Within DFT (r2SCAN), KNaAl2O(BO3)2 [C2] is found to have an E_f of -2.78 eV/atom.

Within r2SCAN+rVV10, Li8BaCd [R3m] is found to have an E_f of -0.03 eV/atom.

Within PET-OMat-S (machine-learned potential), Pt4NiPd3Si8 [Pm] is found to have an E_f of -0.59 eV/atom.

Sc5Zr3In4N4 [P3m1] was studied in DFT (PBEsol), where its E_f equals -1.29 eV/atom.

TiTaN2 [P-3m1] was studied in MACE-MPA-0 (machine-learned potential), where its E_f equals -1.25 eV/atom.

Within r2SCAN+rVV10, marcasite NaO2 is found to have an E_f of -0.90 eV/atom. Measurements on NaO2 (Fm-3m) find a formation enthalpy of -260.2 kJ/mol, or -0.8989 eV/atom (298 K).

MnF2 [P-3m1] was studied in r2SCAN+U, where its E_f equals -2.90 eV/atom. Measurements on MnF2 (P42/mnm) find a formation enthalpy of -855.1 kJ/mol (powder, 298.15 K, solid-state emf).

Within r2SCAN+rVV10, OsBi4I2 [I4/m] is found to have an E_f of -0.11 eV/atom.

Within DFT (r2SCAN), Na2Li2P2S6 [C2/m] is found to have an E_f of -1.00 eV/atom.

IrAsTe [P2_13] was studied in r2SCAN+rVV10, where its E_f equals -0.51 eV/atom.

ordered Zn0.5Hg0.5Te [P4/mmm] was studied in DFT (PBE), where its E_f equals -0.07 eV/atom.

Within r2SCAN+rVV10, RbI2Cl [R3m] is found to have an E_f of -1.06 eV/atom.

Within r2SCAN+D4, Hg3SiTe2F6 [P-3m1] is found to have an E_f of -1.97 eV/atom.

Li2B2C [Cm] was studied in r2SCAN+rVV10, where its E_f equals -0.26 eV/atom.

Within r2SCAN+rVV10, ZnSiAs2 [P-42c] is found to have an E_f of -0.24 eV/atom. In the lab, ZnSiAs2 (I-42d) shows a formation enthalpy of -92.9 kJ/mol.

Within DFT (r2SCAN), SrAu [Pm-3m] is found to have an E_f of -0.77 eV/atom.